Formula	Symmetry	Case	Method	Remark	Result	observed
c-BP	-	-0.75% equibiaxial strain in (110)	DFT (PBEsol)	-	atomic volume 11.4 Å3/atom	unstrained BP (F-43m): volume = 11.68 Å³/atom (diffraction)
Sc2OCl	P-3m1, #164	-	HSE06+D3	-	magnetization M 0.00 μB per atom	-
B20 RuSi	-	-	DFT (PBE)	without LO-TO splitting	top zone-centre optical mode 433 1/cm	-
ordered PbS0.5Se0.5	P3m1, #156	-	revPBE	-	frequency of the lowest Γ-point optical mode (negative values denote imaginary frequencies) 29.79 1/cm	-